RuIn3 (space group P4_2/mnm, #136) was studied in r2SCAN, where its vib. free energy (50 K) equals 24 meV per atom, its vib. free energy (100 K) equals 18 meV per atom, its vib. free energy (200 K) equals -6 meV per atom, its vib. free energy (298 K) equals -42 meV per atom, its vib. free energy (600 K) equals -195 meV per atom and its vib. free energy (1000 K) equals -457 meV per atom.
Within r2SCAN, Ta2VRh (space group Ama2, #40) is found to have a Ta 5d contribution to N(EF) in states per eV per Ta atom of 0.32, a V 3d contribution to N(EF) in states per eV per V atom of 0.76 and a Rh 4d contribution to N(EF) in states per eV per Rh atom of 0.28.
Within r²SCAN+rVV10 with HSE06 band edges, the Se vacancy in NaDySe2 (space group R-3m, #166) (remark: further charges may be stable) is found to have a PL FWHM (300 K, hole capture, initial charge +1) of 0.41 eV.
Within sX-LDA, the (010) face of AgInSeTe (space group Cc, #9) (slab thickness = 13.3 Å) is found to have a computed minimum vertical band gap of 1.361 eV.
Within r²SCAN+rVV10, BaIn2Te2Se2 (space group Cccm) is found to have a B0 of 27 GPa.
A film with its surfaces parallel to the (10-10) planes of iron diboride (approx. thickness 10 Å, Ru instead of the outermost Fe) was studied in SCAN+rVV10, where its computed VBM–CBM gap equals 0.0 eV.
A complex of a C-on-Al substitution and a Mg-on-Al substitution in α-alumina (space group R-3c, #167) was studied in HSE06 (remark: C_Al–Mg_Al(-6) can rearrange into a lower defect; C_Al–Mg_Al(-6) has rearranged away from the named sites; the host may rearrange around C_Al–Mg_Al(-6); some electrons of C_Al–Mg_Al(-6) may be the host's own; C_Al–Mg_Al(-6) may not be converged; the host may rearrange around C_Al(-3)), where its association energy (positive = bound) for C_Al^3- + Mg_Al^- + 2 e⁻ ⇌ (C_Al-Mg_Al)^6- equals -0.23 eV.
Pt5SiAs (space group P4/mmm, #123) was studied in r2SCAN, where its optical absorption per unit volume of a small spherical particle in water between 400 and 700 nm equals 11 μm²/μm³ and its optical absorption per unit volume of a small spherical particle in water between 700 and 1350 nm equals 2.8 μm²/μm³.
Within r2SCAN, hafnium sesquioxide (space group P-4m2, #115) is found to have a calculated density of 12.25 g/cc, a formation energy ΔEcp relative to the most competing phases of 108 meV per atom, an E_coh of 7.57 eV/atom and a total density of states (TDOS) at EF of 0.12 per eV per atom.
Electrons in InP3O9 (space group Cc) was studied in r²SCAN with spin–orbit coupling, where its Seebeck coefficient α for a doping density of 1e+18/cm³ at room temperature equals -426 uV/K, its Seebeck coefficient α for a doping density of 1e+19/cm³ at room temperature equals -234 uV/K and its Seebeck coefficient α for a doping density of 1e+20/cm³ at room temperature equals -80 uV/K.
Within r2SCAN, Y3Pd2AuIn3 (space group P-62m, #189) is found to have a (ρλ)_max (worst transport axis) of 29.4 ×10⁻¹⁶ Ω m².
Within r2SCAN, pyrochlore lutetium titanate is found to have an average electron effective mass of 1.40 m₀.
Interstitial H in Ca2Cd2As2Te (space group R-3m, #166) was studied in r²SCAN, against HSE06's band edges, where its donor level below the CBM equals 0.45 eV, its energy of the defect's acceptor level (E_VBM = 0) equals 0.95 eV, its deepest defect transition level, from the nearer of the VBM and CBM equals 0.45 eV and its defect formation energy of interstitial hydrogen in the +1 charge state for EF at the top of the valence band equals 1.02 eV.
YPuS3 (space group Pnma, #62) was studied in r2SCAN, where its effective density of states at the valence band edge at room temperature equals 8.9e+19 cm^-3, its splitting between the top valence band and the next same-spin band equals 0.00 eV and its energy separation between the spin-up and spin-down valence-band maxima equals 0.83 eV.
Within the study of adsorption in HSE06 (starting from r²SCAN's structures), the (010) face of BaCuZn2 (space group Cmcm, #63) is found to have an energy of hydrogen adsorption with the Heyd–Scuseria–Ernzerhof (HSE06) functional of -0.477 eV.
In the lab, unstrained CF5NS2 (P-1) shows a volume of 15.72 Å³/atom (diffraction). Within r²SCAN+D3(BJ), CF5NS2 (space group P-1) (+2% biaxial strain in the (100) plane) is found to have an atomic volume of 15 Å³/atom.
BaGa3Al (space group I4mm) was studied in r2SCAN, where its computed VBM–CBM gap equals 0.0 eV.
Within r2SCAN, RbSO4F (space group P-1, #2) is found to have an elastic constant C45 of 0.7 GPa, an elastic constant C46 of 1.3 GPa and an elastic constant C56 of -1.1 GPa.
Within r2SCAN, Hf4FeBi2 (space group I4/mcm, #140) is found to have an atomic volume of 23 Å³/atom.
Within PET-MAD-S 1.6 (machine-learned potential), ordered Al2Se1.5S0.5Te (space group C2, #5) is found to have a formation energy per atom of -0.7 eV/atom.
Ge5MgSe4Te2 (space group Pmm2, #25) was studied in PBEsol, where its reflectivity at 589 nm equals 53.99 %, its index of refraction at 589 nm equals 3.863, its 589 nm extinction coefficient equals 3.153, its index of refraction at 193 nm equals 0.907 and its 193 nm extinction coefficient equals 2.247.
Within r2SCAN, U2OsC2 (space group I4/mmm, #139) is found to have a net magnetization of 0.4 Bohr magnetons per atom.
I4/mmm BaO2(110) on Pnnm OsSb2(010) was studied in r²SCAN+rVV10, where its work of separation equals 0.356 J/m², its smallest cross-interface atomic separation equals 3.40 angstrom and its interface dipole barrier equals -1.41 eV.
Within r2SCAN, CaPt3P (space group I4mm, #107) is found to have an electric field gradient Vzz at Ca of 1.21 ×10²¹ V/m², a Ca-site field-gradient asymmetry parameter of 0.00, a size of the Ca NMR quadrupolar coupling CQ of 1.20 MHz, a highest pure quadrupole resonance frequency of calcium of 0.257 MHz, an electric field gradient Vzz at P of -3.25 ×10²¹ V/m² and a P-site field-gradient asymmetry parameter of 0.00.
CsSnTaS5 (space group P-1, #2) was studied in r²SCAN+rVV10, where its energy above the convex hull equals 45 meV per atom, its E_coh equals 4.51 eV/atom, its calculated density equals 4.47 g/cc and its spin-orbit-corrected formation energy per atom equals -1.007 eV/atom.
Nb2CSi (space group Pmn2_1, #31) was studied in PET-OMat-S (machine-learned potential), where its lowest q = 0 optical phonon frequency ν_opt (minus sign if imaginary) equals 131.9 1/cm.
Within DD-RSH-CAM, delafossite copper aluminum oxide (space group R-3m, #166) ((11-20)-plane biaxial strain: -3%) is found to have a computed VBM–CBM gap of 4.6 eV.
Within r²SCAN+rVV10 shifted to the HSE06 gap, Rb4P2S6 (space group P2_1/c, #14) is found to have a refractive index in the long-wavelength limit of 1.94, an ε_inf of 3.77, an index of refraction at 589 nm of 2.00, an optical anisotropy Δn in the long-wavelength limit of 0.063, a Δn(589 nm) of 0.068 and an Abbe's number of 21.
Within r²SCAN with spin–orbit coupling, hole transport in 3R β-copper(I) thiocyanate (space group R3m, #160) is found to have a Seebeck coefficient α for a doping density of 1e+18/cm³ at 600 K of 648 uV/K, a Seebeck coefficient α for a doping density of 1e+19/cm³ at 600 K of 450 uV/K, a Seebeck coefficient α for a doping density of 1e+20/cm³ at 600 K of 257 uV/K and a Seebeck coefficient α for a doping density of 1e+21/cm³ at 600 K of 95 uV/K.
Within HSE06, Cl migration by the interstitial mechanism in ZnS (space group F-43m) (zinc-blende, charge -1) is found to have a 3D migration barrier of 0.41 eV.
C4H12N2S2Zn (space group C2/c) was studied in r²SCAN+rVV10, where its elastic constant C11 equals 20.4 GPa, its elastic constant C12 equals 10.8 GPa, its elastic constant C13 equals 5.0 GPa, its elastic constant C22 equals 21.0 GPa, its elastic constant C23 equals 7.3 GPa and its elastic constant C33 equals 18.5 GPa.
SrAu2Si2 (space group I4/mmm, #139) was studied in PBEsol with spin–orbit coupling, where its SC gap equals 0.062 meV, its London penetration depth λL equals 44 nm, its coherence length in the superconducting state equals 2000 nm, its electronic heat capacity coefficient renormalised by electron-phonon coupling equals 5.3 mJ/(K² mol of formula units), its N(EF) for both spins equals 0.31 per eV per atom and its Drude plasma frequency equals 5.4 eV.